{"formula": "rock salt InN", "expt.": "InN (P63mc): volume = 15.39 Å³/atom (diffraction)", "xc": "GFN1-xTB (tight binding)", "average volume per atom [Å³ per atom]": 14}
{"formula": "Ni2Sn", "sg": "I4/mmm", "xc": "r²SCAN", "formation energy from the elements [eV per atom]": -0.1}
{"formula": "CuInF6", "sg": "C2/m", "xc": "r²SCAN+rVV10 shifted to the HSE06 gap", "long-wavelength index of refraction": 1.67, "high-frequency relative permittivity": 2.78, "n at 589 nm": 1.71, "long-wavelength birefringence": 0.105, "Δn at 589 nm": 0.117, "Abbe coefficient": 19}
{"formula": "Pd2Se(110) surface", "sg": "Pnma", "xc": "r²SCAN+rVV10", "surface energy per unit area [J/m^2]": 0.8}
{"formula": "Ge5As2Te8", "sg": "P-3m1", "case": "hole-type charge carriers", "xc": "HSE06 + SOC", "thermoelectric power at 600 K and a carrier density of 1e+21 cm⁻³ [μV/K]": 56}
{"formula": "FeRh8", "sg": "I4/mmm", "xc": "r²SCAN", "bare conduction-electron plasma energy E_p [eV]": 5.05, "smallest principal Drude plasma energy ħω_p [eV]": 4.92, "lowest bulk plasmon energy [eV]": 8.93, "Q_LSP (−ε′/ε″) at 633 nm": 1.0, "total solar absorptance of an opaque surface [%]": 18, "T_lum (film thickness 10 nm) [%]": 10}
{"formula": "BaSi4O9", "sg": "P-6c2", "case": "hole-type charge carriers", "xc": "HSE06 + SOC", "thermoelectric power at 600 K and a carrier density of 1e+18 cm⁻³ [μV/K]": 759, "thermoelectric power at 600 K and a carrier density of 1e+19 cm⁻³ [μV/K]": 560, "thermoelectric power at 600 K and a carrier density of 1e+20 cm⁻³ [μV/K]": 363, "thermoelectric power at 600 K and a carrier density of 1e+21 cm⁻³ [μV/K]": 172}
{"formula": "strontianite (SrCO3)", "case": "temperature: 300, mass of: Sr, mass: 207.2", "xc": "Boltzmann equation in r²SCAN, with Sr's mass set to 207.2", "wave-like tunneling fraction of the lattice thermal conductivity at room temperature from the Boltzmann transport equation in r2SCAN with the mass of one element altered [%]": 7.12, "four-phonon scattering fraction for heat-carrying modes at room temperature from the Boltzmann transport equation with r2SCAN and an altered atomic mass for one element [%]": 10.5, "phonon mean free path at 50% cumulative lattice thermal conductivity at room temperature (BTE, r2SCAN, one element's mass changed) [nm]": 22.5, "a-axis lattice thermal conductivity κ_lat at room temperature with mass substitution on one element (r2SCAN, phonon BTE) [W/(m K)]": 2.77, "phonon thermal conductivity along the b axis at room temperature from r²SCAN Boltzmann transport calculations with the mass of one atomic species modified [W/(m K)]": 2.88, "κ_ph ∥ c (300 K, phonon BTE, DFT-r2SCAN, modified mass for one element) [W/(m K)]": 2.90}
{"formula": "PaRu2Al", "sg": "P4/mmm", "case": "temperature: 1600", "xc": "PET-MAD, by classical dynamics", "average linear CTE (300–1600 K, MD with a universal MLIP) [10⁻⁶/K]": 10.5}
{"formula": "1L-PtTeS/1L-HfSSe", "xc": "r²SCAN+rVV10 with HSE06 band edges", "conduction band offset ΔE_c (positive if lower in HfSSe) [eV]": -0.426}
{"formula": "RbVO2(SeO4)·3H2O", "sg": "P2_1", "case": "hole-type charge carriers", "xc": "r²SCAN + SOC", "remark": "The holes are so heavy that they may hop rather than move in bands, which the calculation assumes", "thermoelectric power at room temperature and a carrier density of 1e+18 cm⁻³ [μV/K]": 765, "thermoelectric power at room temperature and a carrier density of 1e+19 cm⁻³ [μV/K]": 567, "thermoelectric power at room temperature and a carrier density of 1e+20 cm⁻³ [μV/K]": 368, "thermoelectric power at room temperature and a carrier density of 1e+21 cm⁻³ [μV/K]": 163}
{"formula": "CaTi11O20", "sg": "P-1", "xc": "r²SCAN+U", "elastic shear modulus [GPa]": 70.5, "tensile modulus [GPa]": 182, "Poisson coefficient": 0.29, "ρ [g/cm^3]": 4.13, "inverse volume compressibility [GPa]": 143, "universal anisotropy factor A_U": 0.41}
{"formula": "SrAg6As2", "sg": "P4/mmm", "case": "Cu on the Ag site (Cu_Ag) (site 1 of 3), 1 of 24 replaced", "xc": "WC", "remark": "doubtful: it includes the strain energy of another functional's geometry", "ΔE_sub [eV]": 0.4}
{"formula": "Tl2PbTeCl2", "sg": "I4/mmm", "xc": "HSE06", "conduction-band DOS effective mass from HSE06 [m_0]": 0.52, "HSE06 Fermi surface complexity factor for electrons": 7.7, "HSE06 electron effective mass along the lightest direction [m_0]": 0.09, "HSE06 electron effective mass along the heaviest direction [m_0]": 1.18, "min[E_CB2(k) − E_CB1(k)] for k near the CBM (HSE06) [eV]": 0.63, "assured Fermi surface complexity factor for electrons from HSE06": 7.7}
{"formula": "monoclinic YNbO4(010) surface", "case": "outermost layer 2 O, subsurface Y", "xc": "r²SCAN", "surface energy per unit area [J/m^2]": 0.8}
{"formula": "GaP3O9", "sg": "P2_1/c", "case": "temperature: 600 K", "xc": "r²SCAN", "phonon frequency below which 50% of the heat is carried [cm-1]": 69}
{"formula": "AgIn4SnS8", "sg": "R3m", "xc": "r²SCAN", "width of the hyperbolic region [eV]": 0.00, "⟨ε_2^inter⟩ (800–2500 nm)": 1.3}
{"formula": "Ta3CrW2C3", "sg": "P3m1", "xc": "LDA", "DOS near E_F (about ±0.2 eV) [states/eV per atom]": 0.408}
{"formula": "Cmcm TiSi2(010) on Fm-3m TaN(100)", "xc": "r²SCAN+rVV10", "work of separation W_sep [J/m^2]": 2.63, "smallest cross-interface atomic separation [Å]": 1.92, "ΔΦ (TiSi2 relative to TaN) [eV]": 1.00}
{"formula": "SrCoSb2S5", "sg": "P2_1/c", "xc": "r²SCAN", "formation energy from the elements [eV per atom]": -0.8}
{"formula": "Nb9Pt4Ge", "sg": "I4/mcm", "xc": "r²SCAN", "D(E_F) with spin-orbit interaction [per eV per atom]": 0.77}
{"formula": "Y4BiPTe2", "sg": "P2/m", "xc": "r²SCAN+rVV10", "elastic modulus c44 [GPa]": 59.0, "elastic modulus c55 [GPa]": 54.2, "elastic modulus c66 [GPa]": 43.8, "elastic modulus c15 [GPa]": -18.5, "elastic modulus c25 [GPa]": 19.8, "elastic modulus c35 [GPa]": -1.4}
{"formula": "Zr6NiGa2", "sg": "P-62m", "xc": "optB88-vdW", "DOS near E_F (about ±0.2 eV) [states/eV per atom]": 1.148}
{"formula": "KMnSe2", "sg": "P-1", "xc": "HSE06", "theoretical VBM–CBM gap [eV]": 0.9}